When HgAsO3 in P-31m, no. 162 is calculated with r2SCAN+rVV10, the volume is 15.6 Å³/atom.

When Ba2Mg4ZnIn3 in P-4m2, no. 115 is calculated with r2SCAN, the states at the Fermi level per eV per atom of its element (Ba 5d) is 1.05, the states at the Fermi level per eV per atom of its element (Zn 3d) is 0.005, the states at the Fermi level per eV per atom of its element (In 5s) is 0.033 and the states at the Fermi level per eV per atom of its element (In 5p) is 0.92.

When amorphous Si91Mg9 oxynitride with 60% N is calculated with r2SCAN+rVV10 (remark: a learned potential made the glass; this method failed its lab check; its conductivities tend to be low), the Allen-Feldman thermal conductivity at 300 K is 1.19 W/(m K) and the thermal diffusivity at 300 K is 0.586 mm²/s.

As measured, CrAs (Pnma) has a volume of 15.57 Å³/atom (diffraction). When CrAs (chromium arsenide) in P6_3/mmc, no. 194 is calculated with r2SCAN, the volume is 16.7 Å³/atom.

We ran r2SCAN on phenacite (beryllium silicate) (evaluated at temperature T = 300 K) and found that its lattice thermal conductivity is 60 W/(m K), its isotopically pure lattice thermal conductivity is 61 W/(m K), its lattice thermal conductivity in 100 nm grains is 23 W/(m K), its lattice thermal diffusivity is 24 mm²/s, its isochoric heat capacity is 2.56 MJ/(m³ K) and its heat capacity weighted anharmonic linewidth percent of frequency is 0.31.

When a Se-on-I substitution in Cs5Br3I2 in C2/m, no. 12 (1 in every 6 substituted) is calculated with optB86b-vdW, the net spin moment of the cell is 0.999 μB and the largest spin moment on one atom is 0.493 μB.

When Cu2CdSiO2Te2 in C2, no. 5 is calculated with SevenNet-0 (machine-learned potential) (remark: without LO-TO splitting), the highest zone-center phonon frequency is 860 cm-1.

When LiAsSeS in Cc is calculated with DD-r2SCANH with spin-orbit coupling, the excess of the least direct gap over the band gap by DD-r2SCANH is 0.26 eV.

We ran HSE06 on a Co-on-Ca substitution in davemaoite (calcium metasilicate) in Pm-3m, no. 221 (1 in every 7 substituted) (remark: doubtful: the cell's symmetry or starting geometry may have kept it from a lower structure) and found that its calculated widest gap near the Fermi level is 4.015 eV and its calculated gap between filled and empty levels is 4.015 eV.

When Hf6Ni16Ge7 in Fm-3m, no. 225 is calculated with r2SCAN, the rms displacement along one axis at 298 K (Hf) is 0.064 Å, the rms displacement along one axis at 298 K (Ni) is 0.070 Å and the rms displacement along one axis at 298 K (Ge) is 0.065 Å.

When VRuCoNi in Pmmm is calculated with r2SCAN (remark: doubtful), the net magnetic moment is 0.37 μB/atom.

When Mg5CrSe6 in C2/m is calculated with r2SCAN, the distance to the next valence band of its spin is 1.14 eV.

When antisite La on the Sc sublattice in orthorhombic lanthanum scandate in Pnma, no. 62 is calculated with r2SCAN with HSE06 band edges, the zero phonon line (electron capture at charge +1) is 5.16 eV, the relaxation energy (electron capture at charge +1) is 1.13 eV, the mean phonon energy (electron capture at charge +1) is 55 meV, the lower bound on the Huang Rhys factor (electron capture at charge +1) is 20.5, the classical barrier to nonradiative capture (electron capture at charge +1) is 3.60 eV and the emission peak if radiative (electron capture at charge +1) is 4.03 eV.

When the (11-20) facet of CH3O3PPb in R-3, no. 148 (H-terminated, with half a layer of H and C beneath, from the bulk band edges) is calculated with HSE06, the surface electron affinity is 1.55 eV.

When PdAu6Sn in Amm2 is calculated with r2SCAN, the mean Bader basin volume (Pd) is 16.3 Å³, the mean Bader basin volume (Au) is 18.2 Å³ and the mean Bader basin volume (Sn) is 16.4 Å³.

We ran r2SCAN+rVV10 on BaCaBi in I4/mmm, no. 139 and found that its volume is 38.9 Å³/atom.

We ran r2SCAN on Mn2Al9C5N in P3m1, no. 156 and found that its bulk modulus is 127 GPa.

When the (1 0 4) facet of Li3La4Bi8 in P-4m2, no. 115 is calculated with r2SCAN+rVV10, the surface energy is 0.79 J/m2.

We ran r2SCAN on Sc3Ge2 in P6_3mc, no. 186 and found that its net magnetic moment is 0.00 μB/atom.

When KNa3Br4 in Cmmm, no. 65 is calculated with r2SCAN+rVV10 shifted to the HSE06 gap, the onset of direct absorption at 1 per μm is 5.41 eV, the calculated onset above band gap is 0.02 eV, the onset of direct absorption at 10 per μm is 6.18 eV, the direct absorption at 589 nm is 0.00 per μm and the efficiency of an ideal solar cell 0.5 μm thick by direct absorption is 0.0 %.

We ran HSE06 on Cs2LiScCl6 in Fm-3m and found that its calculated band gap is 5.44 eV.

When a vanadium-on-Sc substitution in Sc(TeO3)F in Pnna, no. 52 (Wyckoff 4d, x = 0.07, y = 0.25, z = 0.25) is calculated with r2SCAN with HSE06 band edges, the zero phonon line (electron capture at charge +1) is 2.86 eV, the relaxation energy (electron capture at charge +1) is 1.23 eV, the mean phonon energy (electron capture at charge +1) is 74 meV, the lower bound on the Huang Rhys factor (electron capture at charge +1) is 16.6 and the emission peak if radiative (electron capture at charge +1) is 1.63 eV.

When Li3Y(BO3)2 in P21/c (at 600 K) is calculated with r2SCAN, the frequency below which heat is carried in 100 nm grains (50%) is 69 cm-1 and the frequency below which heat is carried in 100 nm grains (90%) is 202 cm-1.

We ran r2SCAN with HSE06 band edges on a Zn-on-Ga substitution in MgGa2GeN4 in I-42m, no. 121 (under the most favorable growth conditions for the defect) (remark: further charges may be stable) and found that its formation energy with Fermi level in mid gap is 1.56 eV.

We ran HSE06 on Ir3Ga4Al in P-4n2 and found that its calculated band gap is 0.00 eV.

When NH4FeBP2O8(OH) in P2_1/c, no. 14 is calculated with r2SCAN+U, the distance to the next valence band of its spin is 0.00 eV.

When the amorphous HfO2–largely disordered Ca interface, with 4.5 interfacial O atoms per nm² is calculated with r2SCAN with HSE06 band edges (remark: a learned potential made the glass; doubtful), the hole barrier is 4.649 eV.

When YZrRh2 in P4/mmm, no. 123 is calculated with r2SCAN, the nearest neighbours (Zr–Rh) is 2.80 Å and the nearest neighbours (Y–Rh) is 3.03 Å.

We ran PBEsol on TaGaAs in P4/nmm and found that its resistivity times mean free path, ρλ (along c) is 23.59 10⁻¹⁶ Ω m².

We ran r2SCAN shifted to the HSE06 gap on Ba2InF8 in P-1 and found that its onset of direct absorption at 1 per μm is 3.65 eV, its calculated onset above band gap is 0.03 eV, its onset of direct absorption at 10 per μm is 3.96 eV, its direct absorption at 589 nm is 0.00 per μm and its efficiency of an ideal solar cell 0.5 μm thick by direct absorption is 0.7 %.

When Sr4Mg3Al in P4/mmm, no. 123 is calculated with r2SCAN (remark: metallic, and in good metals electrons carry most of the heat), the bulk over shear modulus is 1.54, the longitudinal sound speed is 4.01 km/s, the transverse sound speed is 2.36 km/s, the mean sound speed is 2.62 km/s, the Debye temperature is 238 K and the minimum lattice thermal conductivity is 0.45 W/(m K).

When w-boron arsenide (at a pressure of 4 GPa) is calculated with PBEsol, the static dielectric constant is 9.8.